r2SCAN meta-GGA run on trigonal Ca1 O6 Ru1 Zr1 (No. 163), 99Ru Mössbauer spectrum finished: isomer shift against Ru metal (Ru) = 0.27 mm/s, quadrupole coupling (Ru) = 0.27 mm/s, field gradient Vzz (Ru) = 3.52 ×10²¹ V/m², field gradient's asymmetry (Ru) = 0.00
r2SCANh run on orthorhombic As2 Cd1 Sr2 (No. 36) finished: volume = 29 Å³ per atom [experiment: volume 28.52 Å³/atom (150 K, diffraction)]
WC run on Fe5Pb (P4/mmm), spins ferromagnetic finished: density of states within about 0.4 eV of the Fermi level = 0.914 states/eV per atom, spin polarisation near the Fermi level = -18.40 %, largest spin moment on one atom = 2.542 μB
HSE06 hybrid DFT run on rutile stannic oxide (No. 136), (In_Sn + N_O) complex finished: net spin moment (charge +3) = 1 μB, net spin moment (charge -1) = 1 μB
r2SCAN meta-GGA run on cubic Ge3 P4 (No. 215), at 300 K finished: frequency below which heat is carried in 100 nm grains (50%) = 92 cm-1, frequency below which heat is carried in 100 nm grains (90%) = 153 cm-1
r2SCAN+rVV10 run on α-vanadium(V) oxide (No. 59), at 600 K finished: frequency below which heat is carried (50%) = 100 cm-1, frequency below which heat is carried (90%) = 625 cm-1
r2SCAN meta-GGA run on monoclinic Cu1 In1 S1 Se1 (No. 9), at 300 K finished: lattice thermal conductivity within one 100 nm grain (a) = 2.4 W/(m K), lattice thermal conductivity within one 100 nm grain (b) = 2.4 W/(m K), lattice thermal conductivity within one 100 nm grain (c) = 2.6 W/(m K)
r2SCAN meta-GGA run on (310) orthorhombic Mg1 N4 Re2 surface (No. 60) finished: surface energy = 2.1 J/m²
r2SCAN meta-GGA run on (100) tetragonal Ni1 Pd3 surface (No. 123), outermost layer half a plane of NiPd, subsurface 2 Pd finished: outer atoms move out from slab middle (Ni) = -0.26 Å, outer atoms move out from slab middle (Pd) = -0.13 Å
DFT-LDA run on hexagonal Al2 Ca1 Si2 (No. 194) finished: formation energy = -0.3 eV per atom
HSE06 hybrid DFT run on cubic Al1 Ga3 P4 (No. 215), P_Al finished: emission width at 300 K (hole capture at charge +1) = 0.31 eV
r2SCAN meta-GGA run on hexagonal S8 V4 Zr1 (No. 194) finished: field gradient Vzz (Zr) = -10.3 ×10²¹ V/m², field gradient's asymmetry (Zr) = 0.03, quadrupole coupling size (Zr) = 44.0 MHz, highest NQR line (Zr) = 13.2 MHz